According to r²SCAN, Ca3Rh4P4 (space group I-43m) has a permittivity at 633 nm (ε1) of 1.2 and a permittivity at 633 nm (ε2) of 15.

At the r²SCAN level, LaPdPtAl (space group R3m) shows a width of hyperbolic range of 0.00 eV and a mean interband ε2 from 800 to 2500 nm of 35.

At the GGA-PBEsol level, Mn3Ni2 (space group Immm) shows a volume of 10.4 Å³ per atom.

At the Boltzmann equation in r2SCAN+U level, wolframite-type MnMoO4 (space group P2/c) (remark: without scattering by spins) shows a ratio of the best direction's lattice thermal conductivity to the worst's at 300 K by the Boltzmann equation in r2SCAN+U of 2.62, a lattice thermal conductivity in its worst direction at 300 K by the Boltzmann equation in r2SCAN+U of 2.72 W/(m K) and a mean lattice thermal conductivity at 300 K by the Boltzmann equation in r2SCAN+U of 4.76 W/(m K).

According to r2SCAN+rVV10 with HSE06 band edges, cubic YN(100) grown on anti-Ruddlesden–Popper Ca4Bi2O(001) has a valence offset (film less substrate) of -0.93 eV and a conduction offset (film less substrate) of -0.79 eV.

At the r2SCAN+rVV10 level, Ag2CuSbSe4 (space group I-42m) shows a field gradient Vzz (Sb) of 0.71 ×10²¹ V/m², a field gradient's asymmetry (Sb) of 0.00, a quadrupole coupling size (Sb) of 9.32 MHz, a highest NQR line (Sb) of 2.80 MHz, a field gradient Vzz (Se) of 38.4 ×10²¹ V/m² and a field gradient's asymmetry (Se) of 0.25.

According to r²SCAN, Al2WO6 (space group P-31m) (at 300 K) has a frequency below which heat is carried in 100 nm grains (50%) of 144 cm-1 and a frequency below which heat is carried in 100 nm grains (90%) of 444 cm-1.

At the r2SCAN+rVV10 level, C12H11Cl2MnN5O (space group Cc) shows an electrons per atom (filled shells, N 2p) of 3.3, a band centre from the valence band top (filled shells, N 2p) of -5.33 eV, an electrons per atom (filled shells, H 1s) of 0.6, a band centre from the valence band top (filled shells, H 1s) of -6.55 eV, an electrons per atom (filled shells, Cl 3p) of 5.7 and a band centre from the valence band top (filled shells, Cl 3p) of -2.43 eV.

According to r²SCAN, ZrCoNiIn (space group F-43m) has a site moments (Zr) of -0.05 μB, a site moments (Co) of 1.58 μB and a site moments (Ni) of 0.56 μB.

According to rVV10, Ba2BiInSe5 (space group Cmc21) has a lattice constant a of 4.391 Å, a lattice constant b of 19.351 Å and a lattice constant c of 13.362 Å. Experiment gives it a = 4.328, b = 19.117, c = 13.181 Å (293 K, diffraction, on the paper's own axes).

According to r2SCAN+rVV10, tetragonal MoSi2(001)/cubic MgAl2O4(110) (remark: this method failed a lab check: work of separation) has a work of separation of 1.51 J/m².

At the Boltzmann equation in r2SCAN+rVV10, with Mg's mass set to 65.4 level, MgZn3O4 (space group Cm) (temperature: 300, grain: 20, mass of: Mg, mass: 65.4) shows a mean lattice thermal conductivity at 300 K by the Boltzmann equation in r2SCAN, with one element's mass changed of 38.64 W/(m K), a lattice thermal conductivity in its best direction at 300 K by the Boltzmann equation in r2SCAN, with one element's mass changed of 40.59 W/(m K), a lattice thermal conductivity in its worst direction at 300 K by the Boltzmann equation in r2SCAN, with one element's mass changed of 36.00 W/(m K), a ratio of the best direction's lattice thermal conductivity to the worst's at 300 K by the Boltzmann equation in r2SCAN, with one element's mass changed of 1.13, a mean lattice thermal conductivity with one isotope of each element at 300 K by the Boltzmann equation in r2SCAN, with one element's mass changed of 43.01 W/(m K) and a mean width of the phonons, as a share of their frequency, at 300 K by the Boltzmann equation in r2SCAN, with one element's mass changed of 0.70 %.

According to r²SCAN, YCuSe2 (space group P3m1) (at 300 K) has a lattice thermal conductivity of 3.3 W/(m K), an isotopically pure lattice thermal conductivity of 3.3 W/(m K), a lattice thermal conductivity in 100 nm grains of 2.0 W/(m K), a lattice thermal diffusivity of 1.9 mm²/s, an isochoric heat capacity of 1.72 MJ/(m³ K) and a heat capacity weighted anharmonic linewidth percent of frequency of 4.2.

According to r2SCAN+U, FeTaMoO6 (space group P4_2nm) has a Neel temperature of 82 K, a mean field temperature of 141 K, a Curie Weiss temperature of -20 K, a magnon bandwidth of 76 meV, a fastest magnon speed of 6.0 km/s and a slowest magnon speed of 3.2 km/s.

At the r²SCAN level, La2Au3Zn4Sn (space group P-4m2) shows a states at the Fermi level per eV per atom of its element (La 5d) of 1.37, a states at the Fermi level per eV per atom of its element (La 4f) of 0.14, a states at the Fermi level per eV per atom of its element (Au 5d) of 0.080, a states at the Fermi level per eV per atom of its element (Zn 3d) of 0.011, a states at the Fermi level per eV per atom of its element (Sn 5s) of 0.044 and a states at the Fermi level per eV per atom of its element (Sn 5p) of 0.40.

At the r2SCAN+U level, SrV(AsO4)2 (space group C2/m) shows a hole mass (along b) of 3.5 m_e and a hole mass (at 3° from the normal to the bc plane) of 15 m_e.